The Si_Ga defect in GaAl₃P₂As₂ [Pm] (1 in 4) was studied in GGA-PBEsol (remark: doubtful: the cell isn't fully relaxed), where its net spin moment of the cell equals 0.160 μB and its largest spin moment on one atom equals 0.019 μB. Within r²SCAN, BiIBr₃ [F222] is found to have an energy of formation of -0.6 eV/atom. Ca4UO5 [R-3m] was studied in r2SCAN+U, where its density equals 5.61 g/cm³, its energy above competing phases equals 93 meV/atom and its states at Fermi level equals 0.15 per eV per atom. Cs2Pb2O3 [I213] was studied in HSE, where its calculated band gap equals 2.5 eV. Within a calculation of effective masses (r2SCAN on HSE06's structure, without spin-orbit coupling), CdAs2O6 [P-31m] is found to have a hole mass in the lightest direction of 2.16 mₑ, a hole mass in the heaviest direction of 2.24 mₑ, a holes' distance to the next band at their edge of 0.28 eV, a least vertical distance from the electrons' band to the next, near its edge, in r2SCAN of 3.04 eV and a holes' least distance to the next band, among the states near their edge of 0.00 eV. Within GGA-PBEsol, periclase (magnesium oxide) (at 6 GPa) is found to have a bulk modulus of 182 GPa. In experiments on MgO (Fm-3m) at ambient pressure, the bulk modulus is 159.9 GPa (isothermal, acoustic). Within r2SCAN+rVV10, NeLaOBr [P4/nmm] is found to have a bulk modulus of 23 GPa. Within DFT-LDA, h-BN [P63/mmc] (-1.5% biaxial strain in the (0001) plane) is found to have a volume of 9 Å³/atom. Measurements on unstrained BN (P63/mmc) find a volume of 9.04 Å³/atom (diffraction). C14 YOs2 [P63/mmc] was studied in GGA-PBEsol, where its lowest optical phonon at the zone centre (negative if imaginary) equals 41.46 cm⁻¹. CuCrF6 [R-3] (start: HSE06) was studied in spin-polarised G0W0@HSE06, where its margin from the conduction edge up to the lowest empty d level by G0W0 from HSE06 equals 0.00 eV. Within GGA-PBEsol, Mg₂Pt [I4/mcm] is found to have a resistivity at 300 K of a square wire 8 nm wide of 30.1 μΩ cm. Within an independent-particle absorption spectrum (r2SCAN, shifted to HSE06's gap), Na₂Ba₂UO₂S₄ [P1̄] (remark: by direct transitions alone, 0.24 eV above the indirect gap) is found to have a photon energy at which absorption reaches 1 per μm of 2.80 eV. Within GGA-PBE, a sheet of HfZrSe6 [Pm] (2 layers) (remark: doubtful) is found to have a density of states within about 0.2 eV of the Fermi level of 0.152 states/eV per atom. Within r²SCAN, FeAuF₄ [Pmna] is found to have a magnetisation μ0M in r2SCAN of 0.00 T. aluminum monoxycarbide (Al₂CO) [P6̄m2] was studied in DFT-LDA (remark: doubtful: it includes the strain energy of another functional's geometry), where its energy of formation equals -1.4 eV/atom. TiFeRu₂ [Fm3̄m] was studied in GGA-PBE, where its net moment equals 1.0 μB/atom.